Simulation summary

- Ba₂Pd₅P in I4mm: r2SCAN meta-GGA bulk modulus B_0 84 GPa
- Ta2CrPd9 in P4/mmm: SevenNet-l3i5 (machine-learned potential) bulk modulus B_0 164 GPa
- ordered ZnGa₀.₇₅Al₀.₂₅ in C2/m: r2SCAN meta-GGA bulk modulus B_0 68 GPa
- LuWO₄ in P2/c: r2SCAN+U+rVV10 bulk modulus B_0 184 GPa
- Hf₆IrSb₂ in P6̄2m: r2SCAN meta-GGA bulk modulus B_0 138 GPa
- KAuCl₄ (potassium tetrachloroaurate) in P2₁/c: r2SCAN+rVV10 bulk modulus B_0 16 GPa
- Hf6CoBi2 in P-62m: r2SCAN meta-GGA bulk modulus B_0 122 GPa
- sillenite-type Bi₁₂GeO₂₀: BLYP bulk modulus B_0 40 GPa; vs lab value: bulk modulus 63.3 GPa
- MnB₃ in C2/m: r2SCAN meta-GGA bulk modulus B_0 259 GPa
- Ag2MgSiSe3S in Pc: r2SCAN meta-GGA bulk modulus B_0 53 GPa
- Ba₃Zn₂In₂ in C2/m: r2SCAN meta-GGA bulk modulus B_0 25 GPa
- CuI (copper(I) iodide) in P3̄m1: r2SCAN+rVV10 bulk modulus B_0 25 GPa; vs lab value: CuI (F-43m): bulk modulus 36.6 GPa (powder, high-pressure neutron diffraction)
- La4Pd5Au2 in P2/m: r2SCAN meta-GGA bulk modulus B_0 89 GPa
- WPtAg in P4/nmm: EAM (force field) bulk modulus B_0 122 GPa
- Ga₃AlN₃P in R3m: DFT-LDA bulk modulus B_0 155 GPa
- YScSn in I4/mmm: r2SCAN meta-GGA bulk modulus B_0 68 GPa